When the Va_La defect in orthorhombic TlLaGeSe4 (Pbca) is calculated with HSE, the charge-state transition level (3-/-) referenced to the VBM is 1.02 eV and the charge-state transition level (3-/-) under the CBM is 0.97 eV.
We ran r2SCAN+rVV10 on a film of ZrSi2(010) on Sb(0001) and found that its shortest interatomic distance across the interface is 2.67 Å.
When cubic Ti5Ir3 (Im-3m) is calculated with HSE, the theoretical bandgap energy is 0.00 eV.
When the aluminum–vanadium anti-site defect pair in D022 VAl3 (charge: 0) is calculated with r²SCAN, the formation energy of a close antisite pair is 3.04 eV.
When MgRuSi2 (Cmcm) is calculated with r²SCAN, the imaginary part of the interband dielectric function at 3 eV is 16 and the imaginary part of the interband dielectric function at 5 eV is 17.
We ran optB86b-vdW on MgAl2O4 spinel and found that its volume per atom is 9.6 Å3/atom. Experimentally, it has a volume of 9.42 Å³/atom (diffraction).
When orthorhombic Y3Ag4Sn4 (Immm) is calculated with r²SCAN, the CIE L* is 75, the CIE 1976 a* coordinate is 1, the b* coordinate in CIELAB colour space is -2 and the C* value in CIELAB color space is 2.
When sarcopside-type Ni3(PO4)2 (evaluated at temperature T = 300 K) is calculated with r2SCAN+U, the cubic force at classical thermal amplitudes (% of harmonic) is 13, the Γ_4ph as a percentage of Γ_total for heat-carrying phonons is 4 and the wave-like tunneling share of κL in percent is 4.
When C12H10CoN8 (P-1) is calculated with r2SCAN+rVV10, the magnetization M is 0.00 Bohr magnetons per atom.
We ran r2SCAN+rVV10 on monoclinic Sn3O4 (P2_1/c) (evaluated at temperature T = 600 K) and found that its cubic force at classical thermal amplitudes (% of harmonic) is 23, its Γ_4ph as a percentage of Γ_total for heat-carrying phonons is 9 and its wave-like tunneling share of κL in percent is 7.
We ran SevenNet-l3i5 (machine-learned potential) on monoclinic Au4Ag (C2/m) (remark: doubtful) and found that its ΔEf is -0.03 eV atom⁻¹.
We ran r2SCAN+rVV10 on CsK6O2 (P-31m) and found that its shortest K–O distance is 2.60 Å and its shortest Cs–K distance is 5.14 Å.
We ran a Pourbaix diagram (r2SCAN, with tabulated energies of ions and oxides) on rhombohedral HfTaC2 (R-3m) (pH: 7) and found that its Gibbs free energy relative to the stable Pourbaix phases at 0 V and pH 7 is 1.86 eV atom⁻¹, its dissolved plus gaseous atom fraction on an O- and H-free basis (pH = 7, E = 0 V) is 50 % and its volume of oxygen-bearing solid decomposition products relative to the original volume at 0 V and pH 7 is 1.6.
When orthorhombic CuNiSbS4 (Imma) is calculated with r²SCAN, the band gap pressure coefficient is 4.5 meV/GPa, the theoretical volume deformation potential of the band gap aV is -0.38 eV, the theoretical dE_g^dir/d ln V is -0.38 eV, the d ln μ/d ln V of the magnetic moment μ is 0.25 and the inverse volume compressibility is 85.5 GPa.
We ran r²SCAN on monoclinic ordered TiGe0.5Si0.5 (P2_1/m) and found that its average phonon frequency of the Ti atoms is 239 cm^-1, its average phonon frequency of the Ge atoms is 193 cm^-1 and its average phonon frequency of the Si atoms is 341 cm^-1.
When cubic MnRuNiAl (F-43m) is calculated with PET-OMat-S (machine-learned potential), the incompressibility is 191 GPa.
We ran r²SCAN on tetragonal CsNa2Ca2F7 (I4/mmm) and found that its shortest Ca–F distance is 2.23 Å, its shortest Na–F distance is 2.28 Å and its shortest Cs–F distance is 3.19 Å.
We ran r2SCAN+rVV10 on LiBaNpSe3 (Cmcm) and found that its electron effective mass m* is 0.44 mₑ.
We ran GGA-PBEsol on Rb2GeAs2 (Ibam) (remark: doubtful) and found that its static εr is 11.6.
When monoclinic Y8IrGa2 (C2/m) is calculated with r²SCAN, the Ga 4p electron count per atom (filled states) is 2.6 and the occupied Ga 4p band center relative to the Fermi level is -1.68 eV.
We ran r²SCAN on hexagonal SrCaCu4Al2 (P-6m2) and found that its average Sr Bader charge is 1.35 e, its average Ca Bader charge is 1.41 e, its average Cu Bader charge is -1.26 e and its average Al Bader charge is 1.14 e.
When LaCoRhAs2 (P4/nmm) is calculated with r²SCAN, the reflectance trough wavelength is 510 nm and the reflectivity at the dip is 41 %.
We ran r2SCAN+D3(BJ)-ATM on the (010) surface of monoclinic HfVO4 (P2/c) (thickness t = 10.2 Å) and found that its magnetization M is 0.17 Bohr magnetons per atom.
When Sr2MnGeO6 (Fm-3m) (double counting: following, kelvin: 600) is calculated with r2SCAN+DMFT at 600 K, paramagnetic, the paramagnetic DMFT band gap is 2.3 eV, the maximum persistent local moment μ_loc (one Cartesian component, paramagnetic DMFT) is 2.94 Bohr magnetons and the largest instantaneous local magnetic moment along one axis from DMFT is 3.13 Bohr magnetons.
When tetragonal Lu2PoO2 (I4/mmm) is calculated with r²SCAN, the volume per atom is 18.7 Å3/atom.
When monoclinic Mg2Ge3O8 (C2/m) is calculated with HSE, the theoretical smallest direct gap is 5.66 eV, the ρ_calc is 4.88 g/cc and the E_hull (compound itself excluded from the hull) is 31 meV per atom.
When orthorhombic CrTa2O5N (Cmmm) is calculated with r2SCAN+U, the Curie-Weiss temperature θCW is -25 K.
When the 189Os Mössbauer spectrum of OsSb2 (Pnnm) is calculated with r²SCAN, the Os isomer shift relative to a ¹⁸⁹Ir source is 1.05 mm/s.
We ran r²SCAN on orthorhombic Zn2Ga5Sn (Immm) and found that its ΔEf is 0.13 eV atom⁻¹.
When cubic Sc4O3N (Pm-3m) (spin-orbit: if heavy) is calculated with anisotropic Eliashberg theory in r2SCAN, the Tc (anisotropic Eliashberg, r2SCAN, any SOC correction included) is 4.9 K.
We ran GGA-PBEsol on monoclinic Pd5Al2 (C2/c) and found that its ΔEf is -0.68 eV atom⁻¹.
When Ag2CdSnS4 (Pm) is calculated with r2SCAN+rVV10, the imaginary part of the interband dielectric function at 3 eV is 3.3 and the imaginary part of the interband dielectric function at 5 eV is 6.0.